C10H11NO4 (space group P-1) by r2SCAN+rVV10 => effective mass of electrons 3.00 m0
RbNbS3 (space group Cmc21) by r2SCAN+rVV10 => E_f -1.28 eV per atom
LuMnO3 (space group Pnma) by r2SCAN+U => opposite-spin valence band edge below the VBM 1.75 eV, E_CBM(opposite spin) − E_CBM 1.94 eV
RbSb(100) surface (space group P212121), film 10.8 angstroms in thickness by GGA-PBEsol => specific surface energy 0.34 J m⁻²
NbPd7(110) surface (space group Cmmm) by r²SCAN => vacuum work function 4.63 eV
K2CrCl3F (space group Immm) by r2SCAN+U => effective mass of electrons 2.80 m0
CaPd2Sn (space group P63/mmc), neutral point defect Ca_{i}, supercell of 32 atoms by HSE => N(E) within ~0.4 eV of EF 0.373 states/eV per atom
KPbPu2Br8 (space group P2/m) by r2SCAN+rVV10 => atomic volume 36.3 A^3/atom
NbVGe2Sb2 (space group P4mm), point defect Ti_{Nb}, substituted fraction x = 1/4 by r²SCAN => ΔE_sub -0.29 eV
DyMgIn (space group P-62m) by r²SCAN => electron-phonon resistivity at 300 K 36.0 uOhm cm
CaAgIn3 (space group I4mm) by r²SCAN => interband imaginary permittivity ε″ at 0.5 eV 18, interband imaginary permittivity ε″ at 0.75 eV 22, interband imaginary permittivity ε″ at 1 eV 22, interband imaginary permittivity ε″ at 1.25 eV 29, interband imaginary permittivity ε″ at 1.5 eV 29, interband imaginary permittivity ε″ at 2 eV 25
Nb3TeI7 (space group P63mc) by r2SCAN+rVV10 => niobium electric field gradient (Vzz) -8.84 ×10²¹ V/m², EFG asymmetry parameter η at the Nb site 0.00, absolute value of the nuclear quadrupole coupling constant of niobium 68.4 MHz, highest Nb NQR frequency 11.4 MHz, tellurium electric field gradient (Vzz) -4.55 ×10²¹ V/m², EFG asymmetry parameter η at the Te site 0.00
SiS2F12(0001) surface (space group R-3) by r2SCAN+rVV10 => specific surface energy 0.06 J m⁻²
TmFe2O4 (space group C2/m) by r2SCAN+U (remark: 4f moments left out) => d(log moment)/d(log volume) 0.07, bulk modulus −V(∂P/∂V) 167 GPa
ScZrAl4 (space group F-43m) by r²SCAN => n(Sc 3d) per atom summed over filled states 1.9, DOS-weighted average of E − EF over occupied Sc 3d states -1.55 eV, n(Zr 4d) per atom summed over filled states 3.2, DOS-weighted average of E − EF over occupied Zr 4d states -1.63 eV, n(Al 3p) per atom summed over filled states 2.3, DOS-weighted average of E − EF over occupied Al 3p states -3.55 eV
ScHfZn4 (space group Pmmm) by r²SCAN => scandium electric field gradient (Vzz) -2.57 ×10²¹ V/m², EFG asymmetry parameter η at the Sc site 0.02, absolute value of the nuclear quadrupole coupling constant of scandium 13.7 MHz, highest Sc NQR frequency 2.93 MHz, hafnium electric field gradient (Vzz) -27.5 ×10²¹ V/m², EFG asymmetry parameter η at the Hf site 0.01
MgHf5Ir6 (space group Immm) by r²SCAN => ρλ figure of merit along the worst transport axis 32.8 ×10⁻¹⁶ Ω m²
LiNi3O6 (space group C2/m) by r2SCAN+U+rVV10 => calculated bandgap 1.11 eV
Ba3InSe4Cl (space group I4/mcm) by r2SCAN+rVV10 => energy separation ΔE to the next valence band 0.00 eV
TiRhCu2Ni2 (space group Imm2), superlattice, 1/1 stacking by GGA-PBEsol => polycrystalline shear modulus in the Voigt-Reuss-Hill approximation 91.75 GPa, aggregate Young's modulus Y (VRH) 240.2 GPa, maximum zone-centre phonon frequency ω_max of the modelled cell 427.3 cm^-1, VRH Poisson's ratio 0.309, longitudinal wave speed cL in a polycrystal 6.029 km s⁻¹, isotropic aggregate VS 3.171 km s⁻¹
C9H5ClCrO3 (space group P212121) by r2SCAN+rVV10 => absolute value of the nuclear quadrupole coupling constant of chlorine 72.7 MHz, highest Cl NQR frequency 36.5 MHz
Sc3Os3Ge2B (space group P-62m) by r²SCAN => net spin moment 0.00 μB per atom
glassy In40O60, point defect Ni_{In} by HSE (remark: this method missed its lab check; a learned potential made the glass) => standard deviation over sites of the vertical charge transition level above the VBM, charge -1 to 0 0.19 eV
Zr6PtZn5 (space group Immm) by r²SCAN => Fermi-level DOS projected onto Zr 4d orbitals (per eV per Zr atom) 0.95, Fermi-level DOS projected onto Pt 5d orbitals (per eV per Pt atom) 0.93, Fermi-level DOS projected onto Zn 3d orbitals (per eV per Zn atom) 0.010
Ca3Sn2O7 (space group Cmc21), T/K = 600 by r²SCAN => median mean free path Λ of thermal energy carriers 19 nm, median velocity of the phonons responsible for heat conduction 3.3 km s⁻¹, median lifetime of the phonons responsible for heat conduction 4.8 ps
Sr2Ta2O7 (space group C2/m) by r²SCAN => elastic constant C46 12.2 GPa
ZrIrAl (space group P-62m) by HSE => atomic volume 17.2 A^3/atom
LaMg3Ir2 (space group C2/m) by r²SCAN => reflectance at a wavelength of 450 nm 55 %, reflectance at a wavelength of 550 nm 56 %, reflectance at a wavelength of 633 nm 59 %, reflectance at a wavelength of 650 nm 59 %
Ba6Mn5O16 (space group Cmce) by r2SCAN+U => bulk modulus divided by modulus of rigidity 2.05, longitudinal sound velocity vL 5.28 km s⁻¹, transverse wave speed cT 2.87 km s⁻¹, mean sound speed 3.20 km s⁻¹, θD 396 K, minimum lattice thermal conductivity 1.1 W/(m·K)
MgTa2O6 (space group P42/mnm), -1.5% biaxial strain in the (001) plane by HSE => calculated minimum direct band gap 4.629 eV, reciprocal of the direction-averaged inverse hole effective mass 1.757 m0, E_strain 5.812 meV atom⁻¹, mean in-plane normal stress in the tension-positive convention -5.542 GPa [measured: MgTa2O6 (P42/mnm): optical gap 4.28 eV (at an unstated temperature, from the absorption edge in transmission, on a single crystal)]
SrBrI (space group P4/nmm) by r²SCAN => E_f -2.31 eV per atom
CaAgSn2 (space group Cmcm) by r²SCAN => mean net atomic charge of Ca from Bader analysis 1.44 e, mean net atomic charge of Ag from Bader analysis -0.63 e, mean net atomic charge of Sn from Bader analysis -0.40 e